First-principles data

Compound; Space group; Case; Theory; Remark; Result; expt.
MgAl2Si6O16; P1, triclinic; -; r²SCAN; -; "energy above hull (E_hull) 70 meV per atom; E_coh 6.31 eV/atom; density 2.44 g/cm3"; -
HfPt; Pnma; -; r²SCAN; -; "mean Bader charge on hafnium atoms 1.84 e; mean Bader charge on platinum atoms -1.84 e"; -
Tb2Ti2O5S2; I4/mmm, tetragonal; F(O), 8g site at (0, 0.5, 0.1), under growth conditions most favorable to the defect; r2SCAN with HSE06 band edges; further charges may be stable; E_form (EF at midgap) -0.16 eV; -
Ca2HfSnN4; P2/m, monoclinic; evaluated at temperature T = 300 K; r²SCAN; -; "lattice heat conductivity 8.5 W/m-K; lattice thermal conductivity κ_pure of isotopically pure material 8.7 W/m-K; κL at 100 nm grain size 5.6 W/m-K; phonon thermal diffusivity Dph 3.4 mm²/s; constant-volume heat capacity 2.53 MJ/(m³ K); heat-capacity-weighted anharmonic linewidth-to-frequency ratio in percent 2.4"; -
Ag4(SO4)Se; P213; -; r²SCAN; -; magnetic moment 0.00 μ_B/atom; -
ZnSe; R3m, rhombohedral; evaluated at temperature T = 300 K; r²SCAN; -; "cubic-to-harmonic force ratio in percent at classical thermal displacements 22; four-phonon share of heat-carrying phonon scattering in per cent 16; off-diagonal contribution to lattice thermal conductivity in percent 2"; -
Sc3Te2S2; C2/m, monoclinic; -; r²SCAN; -; "max. phonon frequency 304 cm⁻¹; phonon band centre 179 cm⁻¹; first-moment Debye temperature 343 K; width of the largest phonon bandgap 0 cm⁻¹; vibrational energy at 0 K 33.2 meV per atom; specific heat at constant volume at 298 K 0.358 J g⁻¹ K⁻¹"; -
VMn2Pd9; P4/mmm, tetragonal; -; r²SCAN; -; calculated band gap Eg 0.00 eV; -
Rb3IO5; Cmcm, orthorhombic; -; r²SCAN; -; energy spacing of the two uppermost valence bands 0.00 eV; -
Y2CrAgC; P4/mmm, tetragonal; In(Ag), 1 out of 6; PBEsol+DMFT; -; "largest paramagnetic-state d-shell local moment at long times 2.746 Bohr magnetons; largest instantaneous d-electron local moment 3.147 Bohr magnetons"; -
CoPt; Pmma; (101) surface, ending in Co over Pt; r²SCAN; -; work function 4.62 eV; -
La2Ni2Ga3Sn; Cmmm; -; r²SCAN; -; product of resistivity and electron mean free path along the least favourable axis 87.0 ×10⁻¹⁶ Ω m²; -
antiferroelectric KCN; -; -; r²SCAN; -; low-frequency dielectric constant 4.4; KCN (cubic, Fm-3m): static permittivity 6.2 (at 2 MHz)
tetragonal Sr3Ti2O7 (001)/orthorhombic Zn2SnO4 (001) [spinel (100)] heterointerface; -; -; r2SCAN+rVV10 with HSE06 band edges; -; "ΔEv (Sr3Ti2O7 relative to Zn2SnO4) 0.10 eV; ΔEc (Sr3Ti2O7 relative to Zn2SnO4) 0.74 eV"; -
Cs2RbPaSe4; P2/m, monoclinic; evaluated at temperature T = 300 K; r2SCAN+rVV10; -; "ω at 50% κph accumulation (100 nm grains) 60 cm⁻¹; ω at 90% κph accumulation (100 nm grains) 148 cm⁻¹"; -
Zr2Ge; Pnma, orthorhombic; -; r²SCAN; -; "4d-projected local density of states at the Fermi level per eV per zirconium atom 0.89; 4s-projected local density of states at the Fermi level per eV per germanium atom 0.012; 4p-projected local density of states at the Fermi level per eV per germanium atom 0.15"; -
BiGa3N4; Pmm2; -; PBEsol+D3(BJ); -; volume per atom 13.4 Å³/atom; -
anhydrite (CaSO4); Cmcm; -; r²SCAN; -; volume per atom 12.7 Å³/atom; volume 12.72 Å³/atom (diffraction)
LuCl; P-6m2; -; r²SCAN; -; incompressibility 52 GPa; -
Ba2ZnS2F2; P-4m2, tetragonal; -; r²SCAN; -; "mean Bader charge on barium atoms 1.60 e; mean Bader charge on zinc atoms 0.88 e; mean Bader charge on sulfur atoms -1.19 e; mean Bader charge on fluorine atoms -0.85 e"; -
Hf2Ru; P4/mmm; -; LDA; -; electronic density of states near the Fermi level (within about 0.4 eV) 0.736 states/eV per atom; -
BaNiP2O7; P-1, triclinic; evaluated at temperature T = 300 K; r2SCAN+U; -; "phonon thermal conductivity along the a axis 3.6 W/m-K; lattice thermal conductivity along [010] 1.5 W/m-K; lattice thermal conductivity κl in the c direction 2.2 W/m-K"; -
As2Te2S; R-3m, rhombohedral; -; r2SCAN+rVV10; -; "average on-site force constant of As 80 N/m; average on-site force constant of Te 92 N/m; average on-site force constant of S 59 N/m"; -
K2NaInAs2; Ibam, orthorhombic; -; r2SCAN+rVV10; without LO-TO splitting; ω_max(Γ) 215 cm⁻¹; -